Calculated properties

[rev-vdW-DF2] rock-salt CaTe (space group Fm-3m), at 0.5 GPa: V/N = 31.4 Å^3/atom; vs measured: CaTe (Fm-3m) at ambient pressure: volume = 31.93 Å³/atom (diffraction)
[PBE] ScCu4Zn (space group F-43m): crystallographic density Dx = 7.20 g/cm³, formation energy with respect to competing phases = -34 meV per atom, cohesive energy of the solid = 3.44 eV/atom, Fermi-level density of states = 0.51 per eV per atom
[r²SCAN+rVV10] BiGaSe3 (space group Cm, monoclinic): net magnetic moment μ = 0.00 μB/atom
[revPBE] rock-salt NaF (space group Fm-3m), at 4.5 GPa: directionally averaged hole effective mass (harmonic mean) = 2.567 m₀
[self-consistent phonons (a learned potential corrected by r²SCAN, on DFT's structure as the potential relaxed it when warm)] HZO (space group P-4m2, tetragonal), temperature: 300: minimum static SCPH frequency in the supercell at room temperature with a machine-learned potential corrected to r2SCAN = 30 1/cm, static frequency of the softest cell-doubling mode at room temperature (SCPH, r2SCAN-corrected potential) = 30 1/cm, lowest static optical phonon frequency at Γ (SCPH, r²SCAN-corrected potential, 300 K) = 76 1/cm, lowest optical phonon frequency at q = 0 in the static limit, if the mode is polar, at room temperature from SCPH with a machine-learned potential corrected to r2SCAN = 76 1/cm, SCPH anharmonicity parameter σ at room temperature with an interatomic potential corrected to the r2SCAN level = 0.23, SCPH atomic volume at room temperature using an r2SCAN-corrected potential = 11.34 Å^3/atom
[r2SCAN] CoRuBe2 (space group Fm-3m, cubic): V/N = 9.9 Å^3/atom
[PBE] Ti3NbH8 (space group Pm-3m, cubic) (remark: doubtful: it includes the strain energy of another functional's geometry): energy relative to the composition-weighted average of TiH2 and NbH2 in their Fm-3m forms = 0.849 meV per atom
[PBE] Li12Cu5Al3 (space group P4mm), no spin: crystallographic density Dx = 2.50 g/cm³, cohesive energy of the solid = 2.46 eV/atom, Fermi-level density of states = 0.41 per eV per atom
[r²SCAN+U] Bi2VO5 (space group I4mm, tetragonal): theoretical smallest direct gap = 1.71 eV
[HSE06@PBE] sphalerite (zinc sulfide): theoretical band gap Eg = 3.40 eV; vs measured: band gap = 3.54 eV (zincblende, 300 K, direct)
[PBE] Ta4Cu3Al3Si2 (space group Amm2): E_f = -0.34 eV/atom
[PBEsol] BaMg2P2 (space group P-3m1, trigonal): softest optical mode frequency at q = 0 (negative if unstable) = 106.6 1/cm, average κL at room temperature = 5.897 W/(m K), lattice thermal conductivity κ⊥ (normal to c) at room temperature = 6.336 W/(m K), lattice thermal conductivity parallel to c (300 K) = 5.020 W/(m K), lattice thermal conductivity (κxx + κyy + κzz)/3 at room temperature with one isotope per element = 5.977 W/(m K)